Simulation summary

DFT (r2SCAN) run on tetragonal Ta5Cu4Si4 [I4/m, No. 87] finished: Im ε_inter at ħω = 3 eV = 15, Im ε_inter at ħω = 5 eV = 12
PET-OMat-S (machine-learned potential) run on trigonal Hf2C [P-31m, No. 162] finished: lowest ω_opt(Γ) (< 0 if imaginary) = 97.42 1/cm
DFT (r2SCAN) run on olivine Mn2GeS4 finished: shear modulus = 29.8 GPa, Young's modulus E = 76.6 GPa, Poisson ratio (ν) = 0.29, mass density = 3.64 g/cm3, bulk modulus under hydrostatic loading = 58.9 GPa, elastic anisotropy index Aᵁ = 0.29 [experiment: density = 3.59 g/cm³ (olivine, X-ray density)]
r2SCAN+SOC run on SnGeS3 [P21/c] finished: spin splitting of the valence band = 0.00 meV, linear-in-k valence-band spin-splitting parameter = 0.00 eV Å, conduction-band spin splitting = 0.00 meV, k-linear conduction-band spin-splitting coefficient = 0.00 eV Å
r2SCAN+rVV10 run on cubic LuS(100)/α-BaCu2S2(100) junction (remark: this method failed a lab check: work of separation) finished: interface separation energy = 1.62 J m⁻²
DFT (r2SCAN) run on monoclinic CuCrHfS4 [Cm, No. 8], at 600 K finished: lattice thermal conductivity along the a axis within a single 100 nm grain = 0.80 W/m·K, b-axis lattice thermal conductivity of a single 100 nm grain = 2.1 W/m·K, c-axis lattice thermal conductivity of a single 100 nm grain = 1.3 W/m·K
HSEsol run on monoclinic Li2In2SiS6 [Cc, No. 9] finished: cell length a = 12.033 angstrom, lattice parameter b = 7.006 angstrom, lattice parameter c = 12.017 angstrom, crystallographic angle β = 110.17 ° [experiment: a = 12.074, b = 7.022, c = 12.08 Å (single crystal, 296 K, single-crystal diffraction, on the paper's own axes)]
r2SCAN+rVV10 run on monoclinic Sn4SeS3 [Pm, No. 6] finished: energy above the hull (EAH) = 4 meV/atom, cohesive energy of the solid = 3.73 eV/atom, mass density = 5.34 g/cm3, formation energy with SOC = -0.497 eV/atom